Computed values

compound, symmetry, theory, "estimated E_abs (Ce³⁺, lowest 4f→5d) [eV]"
monoclinic Ba2Ca3Si2N6, C2/m, "r²SCAN+U ΔSCF, scaled to measurement", 1.76
SrCa3O4, R-3m, "r²SCAN+U ΔSCF, scaled to measurement", 2.45
tetragonal CaGd2Al4SiO12, I41/acd, "r²SCAN+U ΔSCF, scaled to measurement", 2.68
Li4Ca3Si2N6, C2/m, "r²SCAN+U ΔSCF, scaled to measurement", 1.66
rhombohedral Rb2Y3BO4N2, R-3m, "PBEsol ΔSCF, scaled to measurement", 2.35
monoclinic LiGd2SiB3O10, P21, "r²SCAN+U ΔSCF, scaled to measurement", 3.42
orthorhombic GdLu2H3O3, Pnma, "PBEsol ΔSCF, scaled to measurement", 2.52